DFT results

According to r2SCAN, PtNi₅Fe₄ [C2/m, #12] has a states at the Fermi level per eV per atom of its element (Fe 3d) of 0.61, a states at the Fermi level per eV per atom of its element (Ni 3d) of 0.46 and a states at the Fermi level per eV per atom of its element (Pt 5d) of 0.25.
At the r2SCAN level, NiBa₃S₄ [R3̄c, #167] shows a largest spin moment on one atom of 1.142 μB.
At the HSE06 level, Mo₂La₅O₁₂ [P1, #1] shows a computed least direct gap of 1.82 eV.
At the HSE06 level, MgC₂ [P4₂/mnm, #136] shows a lattice constant a of 3.928 Å and a lattice constant c of 4.947 Å. Experimentally, it has a = 3.934, c = 5.021 Å (powder, diffraction).
According to r2SCAN, Sn₄ZnRh [I4/mcm, #140] has a states at Fermi level with spin-orbit coupling of 0.51 per eV per atom.
According to r²SCAN+rVV10, the Ga(010)–phosphorene monolayer interface (remark: the sheet didn't stay whole) has a unrelaxed work of separation of 1.21 J/m², a spacing of 2.41 Å, a work function of the contact of 4.88 eV and a change of vacuum level on adding the sheet of -0.0391 eV.
At the r2SCAN level, MgCaB₁₄ [Imma, #74] shows an electrons per atom (filled shells, B 2p) of 2.5 and a band centre from the valence band top (filled shells, B 2p) of -4.57 eV.
According to r²SCAN+rVV10, RuSe₂ [C2/m, #12] has a layer thickness between outermost nuclei of 3.31 Å, a layer spacing in the crystal of 6.04 Å and a shortest contact between layers of 3.59 Å.
According to r2SCAN, BiAgS₂ [C2/c, #15] has a band centre from the valence band top (filled shells, S 3p) of -2.82 eV.
According to r²SCAN + SOC, RuVGe [P3̄m1, #164] has an orbital moments (spins along c, Ru) of 0.010 μB.
According to r²SCAN + SOC, holes in InGa3As4 [P-43m] (remark: The undoped crystal's own electrons and holes change the coefficient by 10 μV/K or more up to 10¹⁸ per cm³ at 600 K and up to 10¹⁹ at 900 K, and the second set's often at heavier doping and lower temperature too. Those values hang on the gap, and on giving electrons and holes the same relaxation time. r2SCAN usually makes a gap too narrow. HSE06 gives these bands a gap of 0.89 eV) has a Seebeck coefficient at 300 K (doping 1e+18 per cm³) of 446 μV/K, a Seebeck coefficient at 300 K (doping 1e+19 per cm³) of 254 μV/K, a Seebeck coefficient at 300 K (doping 1e+20 per cm³) of 103 μV/K and a Seebeck coefficient at 300 K (doping 1e+21 per cm³) of 40 μV/K.
At the r2SCAN level, InAuY₂ [Amm2, #38] shows a bulk modulus of 74 GPa.
According to r²SCAN+rVV10, Bi₂AuK₂Cs₃ [R3̄m, #166] has an energy above hull of 0.0 meV/atom, a cohesive energy of 2.20 eV/atom, a density of 5.43 g/cm³ and a formation energy with spin-orbit coupling of -0.552 eV/atom.
According to r2SCAN, GaAgPd₂ [P4/mmm, #123] has an energy of formation of -0.45 eV/atom.
According to r2SCAN, Co₂Sm₃Ge₄ [C2/m, #12] has a mean Bader basin volume (Sm) of 18.9 Å³, a mean Bader basin volume (Co) of 14.8 Å³ and a mean Bader basin volume (Ge) of 22.7 Å³.
At the r2SCAN level, CaCO₃ [P1̄, #2] shows an elastic constant (C24) of -15.1 GPa, an elastic constant (C25) of 1.4 GPa, an elastic constant (C26) of 9.4 GPa, an elastic constant (C34) of -10.2 GPa, an elastic constant (C35) of 23.2 GPa and an elastic constant (C36) of -3.9 GPa.
At the r2SCAN level, WMoO6 [R3m] (-1.5% biaxial strain in the (0001) plane) (remark: doubtful) shows a hole mass (harmonic mean over directions) of 1.639 m_e.
According to r²SCAN with HSE06 band edges, a Ca-on-Zr antisite in Zr₂CaTeO₈ [Cmmm, #65] has a transition level above valence band (0/-1) of 1.16 eV, a transition level below conduction band (0/-1) of 2.78 eV, a transition level above valence band (-1/-2) of 1.26 eV and a transition level below conduction band (-1/-2) of 2.67 eV.
At the r2SCAN level, Pt₄HfCa₃ [P4/mmm, #123] shows a nearest neighbours (Hf–Pt) of 2.80 Å and a nearest neighbours (Ca–Pt) of 2.97 Å.
According to r²SCAN+rVV10, C₃H₁₄F₂N₂O₁₃S₂U₂ [P2₁, #4] has an effective density of valence states at 300 K of 7.4e+20 per cm³ and a distance to the next valence band of 0.00 eV.
At the r2SCAN level, Sr₃RaF₈ [Pm3̄m, #221] shows a bulk modulus of 68 GPa.
At the PBEsol+D3 level, ordered CaS₀.₈Se₀.₂(010) surface [C2/m, #12] (slab thickness = 6.0 Å) shows a surface electron affinity of 2.30 eV.
At the HSE06+BSE level, Fr₂AsOF₅ [I4mm, #107] (external pressure of 4.5 GPa) shows a binding energy of the lowest direct exciton of 2.259 eV, an energy of the lowest bright exciton of 3.109 eV and a refractive index at 589 nm with excitons of 1.647.
According to HSE06, N 1s in ordered Sc₀.₂₅Ga₀.₇₅N [Cm, #8] has a binding energy from the valence band top of 393.99 eV.
According to r2SCAN, Si₀.₄₄N₀.₂₃H₀.₃₃ glass (ρ = 2.417 g/cm³) (remark: a learned potential made the glass) has a static dielectric constant of 10.686.
At the r2SCAN level, ScDy₃Li₄S₈ [R3̄m, #166] shows a hole mass (in the ab plane) of 2.1 m_e and a hole mass (along c) of 0.46 m_e.
At the r2SCAN level, FeCuCa₂O₃S [P4/nmm, #129] shows a distance to the next valence band of its spin of 0.00 eV.
At the r²SCAN+rVV10 level, BaMnFeP2 [I-4m2] (remark: doubtful: the cells may be in different spin or electronic states, so their differences needn't come from the stated change) shows a net moment of 1.04 μB/atom.
According to r2SCAN, IrY₂P [Amm2, #38] has a reflectance (450 nm) of 49 %, a reflectance (550 nm) of 51 %, a reflectance (633 nm) of 45 % and a reflectance (650 nm) of 44 %.
At the r2SCAN level, the random-alloy phase of Gd₃Bi₀.₅Sb₀.₅O₃ [C2/m, #12] shows a mean sizes of spin moments in atomic spheres (Gd) of 6.84 μB.
According to PBEsol+DMFT at 600 K with a fixed double counting, paramagnetic, Co₂Gd₃Ge₄ [C2/m, #12] has a paramagnet's gap by DMFT of 0.0 eV, a mass enhancement by DMFT of 1.28, an electronic heat capacity coefficient γ by DMFT, per formula unit of 17.3 mJ/(mol K²), an instantaneous local moment by DMFT of 1.461 μB and a lasting local moment by DMFT of 0.31 μB.
At the PBEsol+D4 level, ordered Mg₀.₈Cd₀.₂Se [R3m, #160] shows a volume of 26.1 Å³/atom.